Within DFT-r2SCAN, HfF4 (space group P21/c) is found to have a C46 of 7.6 GPa. Within r2SCAN's bands fitted to HSE06's (with spin-orbit coupling), cubic SiC4 (space group #224) (temperature: 900, bands: hse06, carriers: holes, doping: 19) is found to have an electronic band gap used (HSE06 hybrid functional, spin-orbit effects included) of 4.68 eV. rhombohedral PdPt2Sb2 (space group #166) was studied in AM05, where its lowest optical-branch frequency at the BZ center (negative for an imaginary mode) equals 73.30 cm^-1. La2MgSnO6 (space group P21/c) was studied in a hybrid's calculation of manganese's light (HSE06 ΔSCF on r2SCAN+U's structure, scaled to measurement), where its luminescence energy of divalent manganese equals 1.728 eV. Within PET-OMAD-S (machine-learned potential), orthorhombic TiMoRuIr5 (space group #25) (remark: without LO-TO splitting) is found to have an ω_max(Γ) of 260 cm^-1. Ag2Cr2VS6 (space group C2/m) was studied in DFT-r2SCAN, where its CBM effective mass equals 4.00 m_0. CsCdP3O9 (space group Pnma) was studied in DFT-r2SCAN, where its n-type DOS effective mass equals 0.53 m_0, its effective density of states at the conduction band edge at 300 K equals 9.6e+18 cm^-3, its energy offset of the second conduction band from the first equals 0.75 eV, its hole effective mass mp* equals 2.8 m_0, its density of states effective mass of holes equals 5.4 m_0 and its Nv at 300 K equals 3.1e+20 cm^-3. Within EAM (force field), tetragonal Co3Ni5 (space group #123) is found to have an incompressibility of 180 GPa. Within r2SCAN+rVV10, tetragonal NbF4 (space group #139) (+1% uniaxial strain along [100]) is found to have a lowest optical-branch frequency at the BZ center (negative for an imaginary mode) of 68.10 cm^-1. Within DFT-r2SCAN, tetragonal BaAg2GaSn (space group #129) is found to have a per-atom electron population of the occupied Ba(5p) states of 6.0, a normalized first moment of the occupied Ba 5p projected density of states about EF of -13.78 eV, a per-atom electron population of the occupied Ag(4d) states of 9.8, a normalized first moment of the occupied Ag 4d projected density of states about EF of -5.14 eV, a per-atom electron population of the occupied Ga(4s) states of 1.5 and a normalized first moment of the occupied Ga 4s projected density of states about EF of -6.31 eV. cubic KSrHgSb (space group #216) was studied in r2SCAN + SOC, where its r2SCAN-calculated gap including spin-orbit effects equals 0.88 eV. α-ZnP2 (space group #96) (+4.5% shear strain between [001] and [100]) was studied in MACE-MPA-0+D3(BJ) (machine-learned potential), where its strain energy Es equals 3.722 meV atom⁻¹ and its shear stress component equals 1.364 GPa. Within r2SCAN+rVV10 shifted to the HSE06 gap, triclinic C8H7CoN3OS2 (space group #2) is found to have a direct absorption onset at α = 1 μm⁻¹ of 3.51 eV, a calculated onset energy in excess of the band gap Eg of 0.01 eV, a direct absorption onset at α = 10 μm⁻¹ of 3.80 eV, an optical absorption coefficient for vertical transitions at a wavelength of 589 nm of 0.00 per μm and a η_max of an ideal 0.5 μm thick solar cell (direct transitions only) of 1.0 %. crystalline WZrN2 deposited on amorphous hafnium oxide, interfacial oxygen 7 nm⁻² was studied in r2SCAN with HSE06 band edges (remark: a learned potential made the glass; doubtful), where its φBp equals 3.523 eV. the (1 1 0) monoclinic Ba2Ta2O7 surface (space group #12) (18.6 Å film) was studied in DFT-HSE06, where its calculated energy gap equals 5.4 eV. Within HSE06 + SOC, CB electrons in orthorhombic Ag2S (space group #19) is found to have a highest power factor normalised by the relaxation time at 900 K with a Seebeck coefficient of magnitude no less than 100 microvolts per K of 7.1 ×10¹⁰ W/(m K² s). Within r2SCAN+U, monoclinic Cr2V4O13 (space group #14) is found to have an a-axis hole effective mass of 5.4 m_0 and a b-axis hole mass mh,b of 8.6 m_0. Within DFT-r2SCAN, cubic ScCoPtSn (space group #216) is found to have an average net Bader charge per Sc atom of 1.57 e, an average net Bader charge per Co atom of -0.19 e, an average net Bader charge per Pt atom of -1.64 e and an average net Bader charge per Sn atom of 0.26 e. trigonal Ge4SiC (space group #156) (at 5 GPa) was studied in DFT-r2SCAN, where its DOS near EF (about ±0.2 eV) equals 0.121 states/eV per atom. Within DFT-r2SCAN, tetragonal Ca4Rh (space group #141) is found to have an Im ε_inter at ħω = 3 eV of 5.3 and an Im ε_inter at ħω = 5 eV of 2.4. Within r2SCAN+rVV10 with HSE06 band edges, the Ta interstitial in hexagonal BN is found to have a number of unpaired electrons in the +2 charge state of 3, a number of unpaired electrons in the +1 charge state of 2, a number of unpaired electrons in the 0 charge state of 1 and a number of unpaired electrons in the -1 charge state of 0.00. Within DFT-r2SCAN, Zr2MnPd9 (space group P4/mmm) (remark: metallic, and in good metals electrons carry most of the heat) is found to have a bulk-to-shear modulus ratio of 2.26, a longitudinal elastic wave velocity (vl) of 5.12 km s⁻¹, a sound velocity vT (shear mode) of 2.70 km s⁻¹, a mean sound velocity vm of 3.02 km s⁻¹, a Debye temperature θD of 359 K and a κL,min of 0.94 W/m-K. Within r2SCAN+rVV10, amorphous B70Na30 oxide (remark: a learned potential made the glass) is found to have an ion-clamped dielectric constant of 2.26 and a zero-frequency dielectric constant of 5.59. Within DFT-r2SCAN, Sc11Ge10 (space group I4/mmm) (at 300 K) (remark: metallic, and in good metals electrons carry most of the heat; the lattice part leaves out scattering by electrons, so may be too high) is found to have an a-axis lattice thermal conductivity of a single 100 nm grain of 1.8 W/m-K, an intragranular κ_lat along the b axis (grain size 100 nm) of 1.8 W/m-K and a grain-interior phonon thermal conductivity parallel to c at 100 nm grain size of 1.2 W/m-K. Zr2Zn2InAl (space group P-6m2) was studied in DFT-r2SCAN, where its plasma frequency ωp equals 2.97 eV, its root mean square (RMS) electron velocity on the Fermi surface equals 4.19 ×10⁵ m/s, its electrical resistivity times electron MFP equals 25.1 ×10⁻¹⁶ Ω m², its smallest intraband plasma frequency equals 2.37 eV, its highest plasma frequency ωp in any direction equals 3.90 eV and its product of resistivity and electron mean free path along the most favourable axis equals 15.5 ×10⁻¹⁶ Ω m². Within DFT-PBEsol, PtAgCu2Al6 (space group P3m1) (remark: without LO-TO splitting) is found to have an ω_max(Γ) of 363 cm^-1. monoclinic NaLiHgTe2 (space group #12) was studied in r2SCAN+rVV10, where its average volume per atom equals 29 Å³/atom. trigonal Mg3Bi2 was studied in PBE+D3, where its calculated energy gap equals 0.0 eV. In experiments on Mg3Bi2 (amorphous), the optical gap is 0.42 eV (film, annealed at 200 K, 40.4 at.% Bi, optical absorption). monoclinic KCu3Te2 (space group #12) was studied in r2SCAN+rVV10, where its net spin moment equals 0.0 μ_B/atom. Within DFT-r2SCAN, orthorhombic YAgO2 (space group #62) is found to have a Vzz at the Ag nucleus of -19.5 ×10²¹ V/m², a η of the EFG at Ag of 0.14, a Vzz at the Y nucleus of 5.55 ×10²¹ V/m² and a η of the EFG at Y of 0.99. Within DFT-r2SCAN, LaZnGe (space group I41md) is found to have a Vzz at the La nucleus of -1.20 ×10²¹ V/m², a η of the EFG at La of 0.10, a magnitude of e²qQ/h at the La site of 6.00 MHz, a maximum lanthanum nuclear quadrupole resonance (NQR) frequency of 1.28 MHz, a Vzz at the Zn nucleus of 2.65 ×10²¹ V/m² and a η of the EFG at Zn of 0.26. tetragonal HfZrPdAu (space group #99) was studied in DFT-r2SCAN, where its η of the EFG at Hf equals 0.00, its magnitude of e²qQ/h at the Hf site equals 769 MHz, its maximum hafnium nuclear quadrupole resonance (NQR) frequency equals 165 MHz, its Vzz at the Zr nucleus equals 3.55 ×10²¹ V/m² and its η of the EFG at Zr equals 0.00.